Computed values

Crystal, Space group, Case, Functional, Remark, Result, measured
Pb4AsI5, "C2/m, no. 12", -, PET-OMat-S (machine-learned potential), -, shear modulus (Hill average) 7.08 GPa; Young's modulus (Hill average) 17.87 GPa; Poisson's ratio (Hill average) 0.261; longitudinal speed of sound in a polycrystal 1.897 km/s; transverse speed of sound in a polycrystal 1.078 km/s; elastic Debye temperature 102.7 K, -
CsCl-type uranium arsenide, -, -, MACE-MPA-0 (machine-learned potential), -, shear modulus (Hill average) 27.48 GPa; Young's modulus (Hill average) 75.73 GPa; elastic constant C11 152.6 GPa; elastic constant C12 78.87 GPa; elastic constant C44 22.54 GPa; Poisson's ratio (Hill average) 0.378, -
ScTi5Zn7 intermetallic, "R3m, no. 160", -, MACE-MPA-0 (machine-learned potential), -, shear modulus (Hill average) 39.77 GPa; Young's modulus (Hill average) 104.2 GPa; highest zone-centre vibration of the computed cell 242.6 cm⁻¹; energy of mixing from Sc6Zn7 and Ti6Zn7 in the R-3m structure 21.32 meV/atom; Poisson's ratio (Hill average) 0.310; longitudinal speed of sound in a polycrystal 4.923 km/s, -
ZrAuZn2, Fm-3m, -, MACE-MPA-0 (machine-learned potential), -, shear modulus (Hill average) 50.96 GPa; Young's modulus (Hill average) 134.2 GPa; elastic constant C11 165.8 GPa; elastic constant C12 99.49 GPa; elastic constant C44 68.00 GPa; Poisson's ratio (Hill average) 0.316, -
Au2PdSn4 intermetallic, "R-3m, no. 166", -, PET-OMAD-S (machine-learned potential), -, shear modulus (Hill average) 17.84 GPa; Young's modulus (Hill average) 49.97 GPa; elastic constant C11 105.6 GPa; elastic constant C12 74.19 GPa; elastic constant C13 65.67 GPa; elastic constant C33 130.1 GPa, -
MnFe2Pb3 intermetallic, "Cmmm, no. 65", -, PET-OMat-S (machine-learned potential), -, shear modulus (Hill average) 25.05 GPa; Young's modulus (Hill average) 64.05 GPa; Poisson's ratio (Hill average) 0.279; longitudinal speed of sound in a polycrystal 2.750 km/s; transverse speed of sound in a polycrystal 1.524 km/s; elastic Debye temperature 185.5 K, -
TaPt2 intermetallic, "Fd-3m, no. 227", -, MACE-MPA-0 (machine-learned potential), -, shear modulus (Hill average) 110.0 GPa; Young's modulus (Hill average) 285.7 GPa; elastic constant C11 352.8 GPa; elastic constant C12 179.7 GPa; elastic constant C44 129.0 GPa; Poisson's ratio (Hill average) 0.299, -
MoAlGe, I4mm, -, PET-OMat-S (machine-learned potential), -, shear modulus (Hill average) 62.82 GPa; Young's modulus (Hill average) 165.5 GPa; elastic constant C11 193.0 GPa; elastic constant C12 178.4 GPa; elastic constant C13 90.64 GPa; elastic constant C33 253.2 GPa, -
Mg2PtAl, P63/mmc, -, SevenNet-0 (machine-learned potential), -, shear modulus (Hill average) 34.16 GPa; Young's modulus (Hill average) 91.64 GPa; elastic constant C11 145.5 GPa; elastic constant C12 90.28 GPa; elastic constant C13 60.28 GPa; elastic constant C33 156.1 GPa, -
magnesium silver fluoride (MgAg2F12), "P-4m2, no. 115", -, SevenNet-l3i5+D3(BJ) (machine-learned potential), doubtful: it relaxed to a cell whose proportions differ from the given one's by over 8%, shear modulus (Hill average) 4.12 GPa; Young's modulus (Hill average) 11.25 GPa; elastic constant C11 36.55 GPa; elastic constant C12 16.96 GPa; elastic constant C13 5.54 GPa; elastic constant C33 14.24 GPa, -
copper indium gallium sulfide (Cu2InGaS4), "I-4, no. 82", -, PBEsol, -, shear modulus (Hill average) 31.34 GPa; Young's modulus (Hill average) 83.32 GPa; highest zone-centre vibration of the computed cell 338.4 cm⁻¹; energy of mixing from CuInS2 and CuGaS2 in the I-42d structure 3.881 meV/atom; Poisson's ratio (Hill average) 0.329; longitudinal speed of sound in a polycrystal 5.128 km/s, -
RhPt3 intermetallic, "P4/mmm, no. 123", -, PET-OMAD-S (machine-learned potential), -, shear modulus (Hill average) 83.78 GPa; Young's modulus (Hill average) 227.8 GPa; elastic constant C11 403.6 GPa; elastic constant C12 183.1 GPa; elastic constant C13 228.2 GPa; elastic constant C33 351.1 GPa, "RhPt3 (alloy, Fm-3m): Young's modulus 201.3 GPa (compiled from Darling)"
Mg2Hg5Se2Te5, "R3m, no. 160", -, SevenNet-0 (machine-learned potential), -, shear modulus (Hill average) 9.80 GPa; Young's modulus (Hill average) 26.98 GPa; elastic constant C11 50.80 GPa; elastic constant C12 29.27 GPa; elastic constant C13 27.39 GPa; elastic constant C33 58.42 GPa, -
Al3GaSb3P, "R3m, no. 160", -, optB88-vdW, -, shear modulus (Hill average) 33.03 GPa; Young's modulus (Hill average) 82.26 GPa; highest zone-centre vibration of the computed cell 355.0 cm⁻¹; energy of mixing from Ga4Sb3P and Al4Sb3P in the P-43m structure 1.578 meV/atom; Poisson's ratio (Hill average) 0.245; Vickers hardness (empirical estimate) 4.988 GPa, -
indium gallium aluminum arsenide (In3Ga2AlAs6), "C222, no. 21", -, PBEsol, -, shear modulus (Hill average) 32.67 GPa; Young's modulus (Hill average) 83.37 GPa; Poisson's ratio (Hill average) 0.276; Vickers hardness (empirical estimate) 4.933 GPa; longitudinal speed of sound in a polycrystal 4.486 km/s; transverse speed of sound in a polycrystal 2.495 km/s, -
In2Al3P2Sb3, "R3m, no. 160", -, PET-OMat-S (machine-learned potential), -, shear modulus (Hill average) 27.08 GPa; Young's modulus (Hill average) 68.95 GPa; elastic constant C11 88.56 GPa; elastic constant C12 31.99 GPa; elastic constant C13 27.64 GPa; elastic constant C33 104.6 GPa, -
Zn6SSe2Te3, "Pm, no. 6", -, PET-OMat-S (machine-learned potential), -, shear modulus (Hill average) 24.56 GPa; Young's modulus (Hill average) 63.19 GPa; Poisson's ratio (Hill average) 0.286; longitudinal speed of sound in a polycrystal 3.984 km/s; transverse speed of sound in a polycrystal 2.180 km/s; elastic Debye temperature 244.8 K, -
potassium hexabromotitanate (K2TiBr6), "I4/m, no. 87", -, PET-OMat-S+D3(BJ) (machine-learned potential), -, shear modulus (Hill average) 6.26 GPa; Young's modulus (Hill average) 16.59 GPa; elastic constant C11 27.87 GPa; elastic constant C12 5.38 GPa; elastic constant C13 13.20 GPa; elastic constant C33 23.73 GPa, -
cadmium silver indium sulfide (Cd2AgInS4), "Cm, no. 8", -, PET-OMAD-S (machine-learned potential), -, shear modulus (Hill average) 16.01 GPa; Young's modulus (Hill average) 43.98 GPa; Poisson's ratio (Hill average) 0.373; longitudinal speed of sound in a polycrystal 4.015 km/s; transverse speed of sound in a polycrystal 1.805 km/s; elastic Debye temperature 209.2 K, -
Mo5Co intermetallic, "Cmmm, no. 65", -, MACE-MPA-0 (machine-learned potential), -, shear modulus (Hill average) 76.37 GPa; Young's modulus (Hill average) 208.8 GPa; Poisson's ratio (Hill average) 0.367; longitudinal speed of sound in a polycrystal 6.030 km/s; transverse speed of sound in a polycrystal 2.765 km/s; elastic Debye temperature 376.8 K, -
yttrium lead tin oxide (Y2PbSnO6), "R-3, no. 148", -, PBEsol, -, shear modulus (Hill average) 50.47 GPa; Young's modulus (Hill average) 131.8 GPa; elastic constant C11 220.5 GPa; elastic constant C12 108.8 GPa; elastic constant C13 57.79 GPa, -
MoAs, I41md, -, PET-MAD-S 1.6 (machine-learned potential), -, shear modulus (Hill average) 92.17 GPa; Young's modulus (Hill average) 233.7 GPa; elastic constant C11 291.1 GPa; elastic constant C12 131.1 GPa; elastic constant C13 112.8 GPa; elastic constant C33 229.9 GPa, -
Ni5Pd intermetallic, "R32, no. 155", -, EAM (force field), -, shear modulus (Hill average) 62.04 GPa; Young's modulus (Hill average) 164.4 GPa; elastic constant C11 267.1 GPa; elastic constant C12 137.6 GPa; elastic constant C13 85.82 GPa; elastic constant C33 260.5 GPa, -
AuAgSe4, P2/c, -, PET-OMAD-S (machine-learned potential), -, shear modulus (Hill average) 18.46 GPa; Young's modulus (Hill average) 48.38 GPa; Poisson's ratio (Hill average) 0.310; longitudinal speed of sound in a polycrystal 2.939 km/s; transverse speed of sound in a polycrystal 1.541 km/s; elastic Debye temperature 182.9 K, -
cesium rubidium iridium chloride (Cs2RbIrCl6), "Fm-3m, no. 225", -, PBEsol, -, shear modulus (Hill average) 7.98 GPa; Young's modulus (Hill average) 21.25 GPa; elastic constant C11 51.82 GPa; elastic constant C12 5.73 GPa; elastic constant C44 3.17 GPa, -
NaScSeTe, "R3m, no. 160", -, PET-MAD-S 1.6+D3(BJ) (machine-learned potential), -, shear modulus (Hill average) 29.28 GPa; Young's modulus (Hill average) 71.18 GPa; elastic constant C11 93.53 GPa; elastic constant C12 21.99 GPa; elastic constant C13 21.61 GPa; elastic constant C33 63.46 GPa, -
chromium diarsenide (CrAs2), "Pa-3, no. 205", -, PET-OMat-S (machine-learned potential), -, shear modulus (Hill average) 5.74 GPa; Young's modulus (Hill average) 16.86 GPa; energy relative to the C2/m structure 175.1 meV/atom; Poisson's ratio (Hill average) 0.469; longitudinal speed of sound in a polycrystal 4.116 km/s; transverse speed of sound in a polycrystal 0.989 km/s, -
VGeW, "I4mm, no. 107", -, SevenNet-l3i5 (machine-learned potential), -, shear modulus (Hill average) 43.20 GPa; Young's modulus (Hill average) 119.6 GPa; elastic constant C11 257.9 GPa; elastic constant C12 204.9 GPa; elastic constant C13 148.7 GPa; elastic constant C33 159.1 GPa, -
LaNiO6Br, "P312, no. 149", at the lattice parameters of LaNiO6I, HSE06, -, shear modulus (Hill average) 50.62 GPa; Young's modulus (Hill average) 130.6 GPa; elastic constant C11 193.9 GPa; elastic constant C12 79.43 GPa; elastic constant C13 56.73 GPa; elastic constant C33 164.4 GPa, -
PCl2, "P-1, no. 2", -, PET-OMAD-S+D3(BJ) (machine-learned potential), -, shear modulus (Hill average) 7.02 GPa; Young's modulus (Hill average) 17.23 GPa; Poisson's ratio (Hill average) 0.227, -
barium thioaluminate (BaAl2S4), "I422, no. 97", -, PBEsol+SOC, -, shear modulus (Hill average) 21.11 GPa; Young's modulus (Hill average) 53.07 GPa; elastic constant C11 58.92 GPa; elastic constant C12 18.74 GPa; elastic constant C13 18.97 GPa, -
modified-fluorite ruthenium dioxide, -, -, MACE-MPA-0 (machine-learned potential), -, shear modulus (Hill average) 115.3 GPa; Young's modulus (Hill average) 304.7 GPa; elastic constant C11 448.6 GPa; elastic constant C12 202.8 GPa; elastic constant C44 110.5 GPa; Poisson's ratio (Hill average) 0.322, "C44 144 GPa (cubic Pa-3, Brillouin scattering)"